First-principles data

1. ScSiTe₃ (R3̄): G0W0 from r2SCAN (with r2SCAN's spin-orbit coupling added) computed direct bandgap Eg,dir (G0W0 with SOC) 1.96 eV, computed ΔEg (direct minus fundamental, SOC-corrected G0W0) 0.51 eV
2. RbYBeS₃ (Cmcm): r2SCAN+rVV10 magnetic moment 0.00 μ_B/atom
3. BaAlGeH (P3m1), biaxial ε∥ = -2%, (0001) plane: BLYP energy relative to the unstrained structure 6.987 meV/atom, direction-averaged in-plane stress σip (positive for tension) -2.469 GPa
4. NbSiSeBr7 (C2): DFT-HSE06 computed direct band gap 2.31 eV
5. Al₃NP₂ (P3m1), (112̄0) biaxial strain, ε∥ = +1.6%, ε⊥ = 0: DFT-HSE06 computed minimum direct band gap 0.727 eV
6. Np₃Sn₅Si₂ (Cmmm): DFT-r2SCAN max. atomic moment 3.73 μB, saturation magnetisation μ_0M_s 0.00 T, magnitude of the spin polarisation P at the Fermi energy 0.0 %, E(lowest non-FM order) − E(FM) -48.2 meV per magnetic atom
7. Pd3Cu3Sn2 (P-6m2): DFT-r2SCAN formation energy from the elements -0.25 eV/atom
8. CaMg2SbAs (P-3m1), 2 + 2 superlattice: DFT-PBEsol (remark: doubtful) mean electronic dielectric constant ε∞ 10.12, isotropic average of the lattice thermal conductivity tensor at 300 K 3.520 W m⁻¹ K⁻¹, κ_lat ⊥ c at 300 K 3.694 W m⁻¹ K⁻¹, lattice thermal conductivity κL along c at 300 K 3.172 W m⁻¹ K⁻¹, average lattice thermal conductivity of the isotopically pure crystal at 300 K 3.550 W m⁻¹ K⁻¹, n_avg (long-wavelength limit, mean over directions) 3.181
9. NaCuO (P4/mmm), temperature: 300: Boltzmann equation in PET-MAD, on a structure that the potential relaxed and DFT didn't coherence (tunnelling) conductivity normalised to total κL at 300 K (BTE, MLIP force constants) 2 %, 4ph share of the total scattering rate of heat-carrying phonons at 300 K (phonon BTE with an ML potential) 14 %, phonon mean free path at which the normalized cumulative κL reaches 0.5 (BTE with an MLFF, T = 300 K) 15.5 nm
10. Zr₂Co (I4/mcm): DFT-r2SCAN crystallographic density Dx 7.25 g cm⁻³
11. Bi(TeO₃)F (P2₁): G0W0 from r2SCAN (with r2SCAN's spin-orbit coupling added) computed direct bandgap Eg,dir (G0W0 with SOC) 4.76 eV, computed ΔEg (direct minus fundamental, SOC-corrected G0W0) 0.10 eV
12. chalcopyrite AgFeSe₂ (I4̄2d): r2SCAN+rVV10 V/N 23.6 Å3/atom
13. CdSnSi₂O₇ (C2): PBE0@PBE computed energy gap 5.38 eV
14. WO3 (Pm-3m): DFT-PBE V/N 13.8 Å3/atom [experiment: WO3 (P21/c): volume 13.22 Å³/atom (diffraction)]
15. Cs₂NaAlP₂ (Ibam): vdW-DF3-opt2 V/N 28.2 Å3/atom
16. SnIn₂ (Fm3̄m), in the AuIn₂ lattice: DFT-PBE (remark: doubtful) density of states within about 0.2 eV of the Fermi energy 0.194 states/eV per atom, average Fermi velocity 9.197 10⁵ m/s